Task: estimate the DFT-r2SCAN result for Zr4Al3 in P6/mmm.
Answer: resistivity at 300 K with current parallel to a 30 μΩ·cm and ρ_c(300 K) 15 μΩ·cm
Measurements on it find a resistivity of 105.6 μΩ cm (293 K).

Q: What does r²SCAN+rVV10 give for Rb2SnTe5 in I4/mcm?
A: The κ_L along a at 300 K (BTE, r2SCAN) is 0.52 W m-1 K-1, the κ_ph(300 K) parallel to b from the Peierls–Boltzmann equation at the r²SCAN level is 0.52 W m-1 K-1, the c-axis κ_lat at 300 K from first-principles Boltzmann transport (r²SCAN) is 0.96 W m-1 K-1, the r2SCAN BTE mean free path Λ_50 at 50% thermal conductivity accumulation at 300 K is 13.2 nm, the r2SCAN-BTE orientationally averaged lattice thermal conductivity at 300 K in the isotopically pure limit is 0.67 W m-1 K-1 and the four-phonon contribution to the total scattering rate of heat-carrying phonons at 300 K (BTE, r2SCAN) is 11.0 %.

Task: estimate the r²SCAN+rVV10 result for melt-quenched amorphous 66HfO2–23BaO–11ZrO2 (mol%) (remark: a learned potential made the glass).
Answer: density ρ 7.701 g/cm^3, elastic modulus 97.886 GPa, average cation coordination number 6.440, mean bond length ⟨d⟩ 2.295 Å and per-atom formation energy -3.627 eV per atom

Q: What does DFT-r2SCAN give for MgLa2Si2 in P4/mbm?
A: The electronic density of states near the Fermi level (within about 0.4 eV) is 0.359 states/eV per atom.

Q: What does r²SCAN shifted to the HSE06 gap give for TaSbO4 in P-1?
A: The refractive index at 589 nm in a direction 22° from the b axis is 2.24, the refractive index at 589 nm at 31° to the c axis is 2.31 and the 589 nm refractive index along an indicatrix axis inclined at 32° to a is 2.37.

Task: estimate the DFT-PBEsol result for Hf2NbV5S12 in P1 (biaxially strained by +1.2% in the (001) plane).
Answer: E_strain 2.460 meV atom⁻¹ and average in-plane stress (σ_xx + σ_yy)/2 (tensile > 0) 1.720 GPa

Task: estimate the DFT-r2SCAN result for NbV in Pm-3m.
Answer: Fermi-level density of states 1.57 per eV per atom

Task: estimate the DFT-HSE06 result for antiperovskite Mn4N in Pm-3m (at 12 GPa).
Answer: volume 12.3 Å³/atom
Experimentally, Mn4N (Pm-3m) at ambient pressure has a volume of 11.57 Å³/atom (diffraction).

Task: estimate the r²SCAN+rVV10 shifted to the HSE06 gap result for Ba2PaP3 in C2/m.
Answer: calculated excess of the optical onset over the energy gap 0.17 eV, optical absorption edge at 10 μm⁻¹ (direct transitions only) 1.54 eV, α_direct at λ = 589 nm 37 per μm and ideal solar cell efficiency for a 0.5 μm thick absorber with direct absorption only 27.8 %

Task: estimate the r²SCAN+D3(BJ) result for a two-dimensional (2D) nanosheet of Hf4ZrS8Te2 in C2/m (1-layer-thick film).
Answer: cleavage energy 0.25 J/m^2

Task: estimate the DFT-r2SCAN result for Ga4NP2As in Cm.
Answer: enthalpy of formation -0.39 eV per atom

Q: What does DFT (LDA) give for Ta4Te3S5 in Pm (remark: doubtful: it includes the strain energy of another functional's geometry)?
A: The energy relative to the composition-weighted average of TaS2 and TaTe2 in their R3m forms is 0.947 meV atom⁻¹.

Q: What does DFT-r2SCAN give for Sr6IrAu2 in Pnnm?
A: The Fermi-level density of states is 0.55 per eV per atom.

Q: What does DFT-r2SCAN give for La2BC2 in C2/m?
A: The La-5d N(E_F) per eV per La atom is 0.44, the La-4f N(E_F) per eV per La atom is 0.075, the B-2p N(E_F) per eV per B atom is 0.11 and the C-2p N(E_F) per eV per C atom is 0.090.

Q: What does DFT-HSE06 give for Cs2TaI4Br2 in C2/m?
A: The magnitude of the largest Ta magnetic moment within atomic spheres is 0.59 Bohr magnetons.

Task: estimate the DFT-HSE06 result for Ag2ScInS4 in Imma.
Answer: calculated lowest direct bandgap 0.99 eV, density ρ 5.29 g/cm^3 and energy above the lowest-energy combination of other phases 85 meV atom⁻¹

Q: What does DFT-r2SCAN give for beta-MoB2 in R-3m?
A: The Drude plasma energy is 6.3 eV, the root-mean-square Fermi velocity is 0.67 ×10⁶ m/s, the total density of states at E_F (spin up + spin down) is 0.30 per eV per atom, the electron-phonon coupling strength is 0.40, the transport electron-phonon coupling constant is 0.44 and the phonon energy ħω where cumulative λ_tr(ω) reaches λ_tr/2 is 28 meV.

Task: estimate the DFT-r2SCAN result for YScOsO6 in P-31c.
Answer: density of states at the Fermi energy including spin-orbit interaction 0.45 per eV per atom and binding energy per atom relative to free atoms (SOC included) 6.28 eV per atom

Q: What does r²SCAN+rVV10 with HSE06 band edges give for the tungsten diselenide (0001)/hexagonal copper(I) iodide (0001)A heterointerface?
A: The valence band lineup (film measured from the substrate) is -0.19 eV and the conduction band lineup (film measured from the substrate) is -1.37 eV.

Task: estimate the DFT-r2SCAN result for Cd4BeO5 in P21.
Answer: volume 12.9 Å³/atom

Q: What does DFT-HSE06 give for wurtsalt ZnZrN2 in P3m1?
A: The enthalpy of formation is -1.02 eV per atom.

Task: estimate the r²SCAN0 result for BaNd2ZnO5 in I4/mcm.
Answer: enthalpy of formation -3.10 eV per atom

Task: estimate the DFT-r2SCAN result for Pb3Ga10GeO20 in C2/m.
Answer: germanium electric field gradient (V_zz) 2.05 ×10²¹ V/m², EFG asymmetry parameter η at the Ge site 0.67, Ge quadrupolar coupling magnitude 9.74 MHz and highest Ge NQR frequency 1.56 MHz

Q: What does r²SCAN+D4 give for Ge2Se in Cmcm?
A: The elastic shear modulus is 24 GPa and the Young's modulus E is 58 GPa.

Task: estimate the DFT-PBEsol result for CdHg4Se2Te3 in I-4m2.
Answer: lowest optical phonon frequency at Γ (imaginary shown as negative) 18.65 cm⁻¹

Q: What does r²SCAN + spin-orbit coupling give for electrons as charge carriers in GeSeS in P21/c?
A: The thermoelectric power (TEP) at 900 K with doping of 1e+18 per cubic centimetre is -656 μV K⁻¹, the thermoelectric power (TEP) at 900 K with doping of 1e+19 per cubic centimetre is -458 μV K⁻¹, the thermoelectric power (TEP) at 900 K with doping of 1e+20 per cubic centimetre is -265 μV K⁻¹ and the thermoelectric power (TEP) at 900 K with doping of 1e+21 per cubic centimetre is -104 μV K⁻¹.

Task: estimate the DFT-PBEsol result for a neutral native Ca interstitial in Ca2Pt3AlGe4 in P-4m2 (30-atom supercell).
Answer: electronic density of states near the Fermi level (within about 0.4 eV) 0.360 states/eV per atom

Q: What does r²SCAN+rVV10 give for melt-quenched amorphous Ga23Sb7Te70 (remark: a learned potential made the glass)?
A: The density ρ is 5.53 g/cm^3.

Task: estimate the r²SCAN+U result for Ba3MnSn2O9 in P-3m1.
Answer: nearest-neighbour bond length d(Mn–O) 1.95 Å, nearest-neighbour bond length d(Sn–O) 2.05 Å and nearest-neighbour bond length d(Ba–O) 2.84 Å

Task: estimate the DFT-r2SCAN result for LiPd2Cu2 in R-3m.
Answer: compression modulus 133 GPa

Task: estimate the DFT-r2SCAN result for Hf3SnC in Cmcm.
Answer: compression modulus 144 GPa

Q: What does DFT-HSE06 give for Mg on Li's site in LiBeP in P4/nmm?
A: The (0/+1) donor level above the valence band is 1.75 eV and the (0/+1) donor level below the conduction band is 0.02 eV.